## Ti$_{2}$S (Pnnm, no. 58)
r2SCAN results
energy above the convex hull: 0.0 meV/atom
cohesion energy: 5.32 eV per atom
density of states at the Fermi level: 0.62 per eV per atom
Sommerfeld constant without mass enhancement: 4.35 mJ/(mol K²)
volumetric mass density: 4.84 g/cm^3
experiment: density = 4.6 g/cm³

## Co$_{2}$IrGa$_{3}$ (P4/mmm, no. 123)
r2SCAN results
energy above the convex hull: 40 meV/atom
cohesion energy: 4.46 eV per atom
density of states at the Fermi level: 0.25 per eV per atom
Sommerfeld constant without mass enhancement: 3.48 mJ/(mol K²)
volumetric mass density: 11.58 g/cm^3
formation energy per atom including spin-orbit coupling: -0.265 eV per atom

## SrCaSi$_{2}$ (Amm2, no. 38)
r2SCAN results
energy above the convex hull: 13 meV/atom
cohesion energy: 3.87 eV per atom
density of states at the Fermi level: 0.31 per eV per atom
Sommerfeld constant without mass enhancement: 2.96 mJ/(mol K²)
volumetric mass density: 2.96 g/cm^3

## RuZn$_{4}$ (I4/m, no. 87)
r2SCAN results
energy above the convex hull: 81 meV/atom
cohesion energy: 2.52 eV per atom
density of states at the Fermi level: 0.27 per eV per atom
Sommerfeld constant without mass enhancement: 3.10 mJ/(mol K²)
volumetric mass density: 8.84 g/cm^3

## Tl$_{2}$MnCr$_{3}$F$_{12}$ (R$\bar{3}$m, no. 166)
r2SCAN+U results
energy above the convex hull: 14 meV/atom
density of states at the Fermi level: 0.22 per eV per atom
Sommerfeld constant without mass enhancement: 9.4 mJ/(mol K²)
volumetric mass density: 4.82 g/cm^3
formation energy per atom including spin-orbit coupling: -2.724 eV per atom

## In$_{5}$Ga$_{2}$Bi$_{4}$ (P$\bar{1}$, no. 2)
r2SCAN+rVV10 results
energy above the convex hull: 95 meV/atom
cohesion energy: 2.61 eV per atom
density of states at the Fermi level: 0.32 per eV per atom
Sommerfeld constant without mass enhancement: 8.4 mJ/(mol K²)
volumetric mass density: 8.25 g/cm^3
formation energy per atom including spin-orbit coupling: 0.064 eV per atom

## Ca$_{2}$Au$_{6}$Ge (P$\bar{3}$m1, no. 164)
r2SCAN results
energy above the convex hull: 32 meV/atom
cohesion energy: 3.72 eV per atom
density of states at the Fermi level: 0.32 per eV per atom
Sommerfeld constant without mass enhancement: 6.84 mJ/(mol K²)
volumetric mass density: 12.01 g/cm^3
formation energy per atom including spin-orbit coupling: -0.537 eV per atom

## Y$_{6}$InAs$_{2}$Te$_{3}$ (C2/m, no. 12)
r2SCAN+rVV10 results
energy above the convex hull: 48 meV/atom
cohesion energy: 5.05 eV per atom
density of states at the Fermi level: 0.31 per eV per atom
Sommerfeld constant without mass enhancement: 8.8 mJ/(mol K²)
volumetric mass density: 5.91 g/cm^3
formation energy per atom including spin-orbit coupling: -1.523 eV per atom

## Nb$_{3}$Te$_{2}$ (P2$_{1}$/m, no. 11)
r2SCAN results
energy above the convex hull: 80 meV/atom
cohesion energy: 5.10 eV per atom
density of states at the Fermi level: 0.54 per eV per atom
Sommerfeld constant without mass enhancement: 6.40 mJ/(mol K²)
volumetric mass density: 7.85 g/cm^3
formation energy per atom including spin-orbit coupling: -0.328 eV per atom

## Rh$_{4}$AuZnGa$_{2}$ (P4/mmm, no. 123)
r2SCAN results
energy above the convex hull: 109 meV/atom
cohesion energy: 4.47 eV per atom
density of states at the Fermi level: 0.79 per eV per atom
Sommerfeld constant without mass enhancement: 14.80 mJ/(mol K²)
volumetric mass density: 11.99 g/cm^3
formation energy per atom including spin-orbit coupling: -0.435 eV per atom

## Ba$_{4}$MgAg (P4/mmm, no. 123)
r2SCAN results
energy above the convex hull: 12 meV/atom
cohesion energy: 2.22 eV per atom
density of states at the Fermi level: 0.86 per eV per atom
Sommerfeld constant without mass enhancement: 12.18 mJ/(mol K²)
volumetric mass density: 3.98 g/cm^3

## Sr$_{2}$Ni$_{4}$GaGe$_{3}$ (P$\bar{4}$m2, no. 115)
r2SCAN results
energy above the convex hull: 38 meV/atom
cohesion energy: 4.14 eV per atom
density of states at the Fermi level: 0.62 per eV per atom
Sommerfeld constant without mass enhancement: 14.7 mJ/(mol K²)
volumetric mass density: 6.70 g/cm^3

## HfTi$_{2}$Ru (Immm, no. 71)
r2SCAN results
energy above the convex hull: 6 meV/atom
cohesion energy: 5.94 eV per atom
density of states at the Fermi level: 1.00 per eV per atom
Sommerfeld constant without mass enhancement: 9.44 mJ/(mol K²)
volumetric mass density: 9.17 g/cm^3
formation energy per atom including spin-orbit coupling: -0.437 eV per atom

## Ni$_{2}$PdTe$_{3}$ (P2$_{1}$/m, no. 11)
r2SCAN+rVV10 results
energy above the convex hull: 51 meV/atom
cohesion energy: 3.85 eV per atom
density of states at the Fermi level: 0.64 per eV per atom
Sommerfeld constant without mass enhancement: 9.06 mJ/(mol K²)
volumetric mass density: 7.89 g/cm^3
formation energy per atom including spin-orbit coupling: -0.209 eV per atom

## CaCu$_{2}$GeSi (I4mm, no. 107)
r2SCAN results
energy above the convex hull: 1 meV/atom
cohesion energy: 4.11 eV per atom
density of states at the Fermi level: 0.29 per eV per atom
Sommerfeld constant without mass enhancement: 3.45 mJ/(mol K²)
volumetric mass density: 5.35 g/cm^3

## LaPt2CuZn (I-4m2)
r2SCAN results
energy above the convex hull: 56 meV/atom
cohesion energy: 4.90 eV per atom
density of states at the Fermi level: 0.43 per eV per atom
Sommerfeld constant without mass enhancement: 5.10 mJ/(mol K²)
volumetric mass density: 11.54 g/cm^3
formation energy per atom including spin-orbit coupling: -0.743 eV per atom

## CrB-type YbSi (Cmcm, no. 63)
r2SCAN results
energy above the convex hull: 0.0 meV/atom
cohesion energy: 4.08 eV per atom
density of states at the Fermi level: 0.99 per eV per atom
Sommerfeld constant without mass enhancement: 4.66 mJ/(mol K²)
volumetric mass density: 7.67 g/cm^3
formation energy per atom including spin-orbit coupling: -0.755 eV per atom
experiment: density = 8.169 g/cm³ (X-ray), formation enthalpy = -102.2 kJ/mol, or -0.5296 eV/atom (298 K, Knudsen effusion mass spectrometry and weight loss)

## Fr$_{2}$RbZnF$_{6}$ (Fm$\bar{3}$m, no. 225)
r2SCAN results
energy above the convex hull: 0.0 meV/atom
density of states at the Fermi level: 0.72 per eV per atom
Sommerfeld constant without mass enhancement: 16.9 mJ/(mol K²)
volumetric mass density: 5.95 g/cm^3
formation energy per atom including spin-orbit coupling: -2.598 eV per atom

## V$_{3}$Co$_{20}$B$_{6}$ (Fm$\bar{3}$m, no. 225)
r2SCAN results
energy above the convex hull: 66 meV/atom
cohesion energy: 5.21 eV per atom
density of states at the Fermi level: 0.79 per eV per atom
Sommerfeld constant without mass enhancement: 53.9 mJ/(mol K²)
volumetric mass density: 8.30 g/cm^3

## LaRhPO (P4/nmm)
r2SCAN results
energy above the convex hull: 0.0 meV/atom
cohesion energy: 6.16 eV per atom
density of states at the Fermi level: 0.31 per eV per atom
Sommerfeld constant without mass enhancement: 2.96 mJ/(mol K²)
volumetric mass density: 6.86 g/cm^3

## Ca$_{3}$Pt$_{2}$Ge$_{4}$ (C2/m, no. 12)
r2SCAN results
energy above the convex hull: 34 meV/atom
cohesion energy: 4.52 eV per atom
density of states at the Fermi level: 0.38 per eV per atom
Sommerfeld constant without mass enhancement: 8.01 mJ/(mol K²)
volumetric mass density: 7.00 g/cm^3
formation energy per atom including spin-orbit coupling: -0.827 eV per atom

## Hf$_{3}$NbZn$_{4}$ (P4/mmm, no. 123)
r2SCAN results
energy above the convex hull: 71 meV/atom
cohesion energy: 4.09 eV per atom
density of states at the Fermi level: 0.24 per eV per atom
Sommerfeld constant without mass enhancement: 4.56 mJ/(mol K²)
volumetric mass density: 10.71 g/cm^3
formation energy per atom including spin-orbit coupling: -0.162 eV per atom

## Ce$_{2}$AgO$_{2}$Se$_{2}$ (P$\bar{4}$m2, no. 115)
r2SCAN results
energy above the convex hull: 0.0 meV/atom
cohesion energy: 5.58 eV per atom
density of states at the Fermi level: 0.90 per eV per atom
Sommerfeld constant without mass enhancement: 14.91 mJ/(mol K²)
volumetric mass density: 6.85 g/cm^3

## Mn$_{7}$Sn(PO$_{4}$)$_{12}$ (P1, no. 1)
r2SCAN+U results
energy above the convex hull: 87 meV/atom
density of states at the Fermi level: 0.30 per eV per atom
Sommerfeld constant without mass enhancement: 48.3 mJ/(mol K²)
volumetric mass density: 3.48 g/cm^3

## Y$_{11}$Pt$_{4}$Ga$_{9}$ (Cmmm, no. 65)
r2SCAN results
energy above the convex hull: 80 meV/atom
cohesion energy: 4.79 eV per atom
density of states at the Fermi level: 0.48 per eV per atom
Sommerfeld constant without mass enhancement: 26.9 mJ/(mol K²)
volumetric mass density: 7.46 g/cm^3
formation energy per atom including spin-orbit coupling: -0.884 eV per atom

## MoPt$_{12}$Al$_{3}$ (P4/mmm, no. 123)
r2SCAN results
energy above the convex hull: 20 meV/atom
cohesion energy: 5.90 eV per atom
density of states at the Fermi level: 0.52 per eV per atom
Sommerfeld constant without mass enhancement: 19.5 mJ/(mol K²)
volumetric mass density: 17.55 g/cm^3
formation energy per atom including spin-orbit coupling: -0.590 eV per atom

## Y2IrPdIn4 (Amm2)
r2SCAN results
energy above the convex hull: 7 meV/atom
cohesion energy: 4.35 eV per atom
density of states at the Fermi level: 0.52 per eV per atom
Sommerfeld constant without mass enhancement: 9.76 mJ/(mol K²)
volumetric mass density: 8.87 g/cm^3
formation energy per atom including spin-orbit coupling: -0.714 eV per atom

## V$_{8}$Ga (Fmmm, no. 69)
r2SCAN results
energy above the convex hull: 41 meV/atom
cohesion energy: 4.56 eV per atom
density of states at the Fermi level: 1.01 per eV per atom
Sommerfeld constant without mass enhancement: 21.42 mJ/(mol K²)
volumetric mass density: 6.47 g/cm^3

## HfTi$_{2}$S (Cmcm, no. 63)
r2SCAN results
energy above the convex hull: 0.0 meV/atom
cohesion energy: 5.60 eV per atom
density of states at the Fermi level: 0.60 per eV per atom
Sommerfeld constant without mass enhancement: 5.64 mJ/(mol K²)
volumetric mass density: 7.90 g/cm^3
formation energy per atom including spin-orbit coupling: -0.932 eV per atom

## Ti$_{3}$Ir$_{2}$Ge$_{3}$ (P$\bar{6}$2m, no. 189)
r2SCAN results
energy above the convex hull: 67 meV/atom
cohesion energy: 5.67 eV per atom
density of states at the Fermi level: 0.41 per eV per atom
Sommerfeld constant without mass enhancement: 7.76 mJ/(mol K²)
volumetric mass density: 9.76 g/cm^3
formation energy per atom including spin-orbit coupling: -0.677 eV per atom

## Ca2MgZn3In4 (P-4m2)
r2SCAN results
energy above the convex hull: 88 meV/atom
cohesion energy: 2.31 eV per atom
density of states at the Fermi level: 0.38 per eV per atom
Sommerfeld constant without mass enhancement: 9.0 mJ/(mol K²)
volumetric mass density: 5.42 g/cm^3

## Mo$_{2}$Co$_{3}$Ga (P6$_{3}$/mmc, no. 194)
r2SCAN results
energy above the convex hull: 80 meV/atom
cohesion energy: 4.74 eV per atom
density of states at the Fermi level: 0.81 per eV per atom
Sommerfeld constant without mass enhancement: 11.40 mJ/(mol K²)
volumetric mass density: 9.47 g/cm^3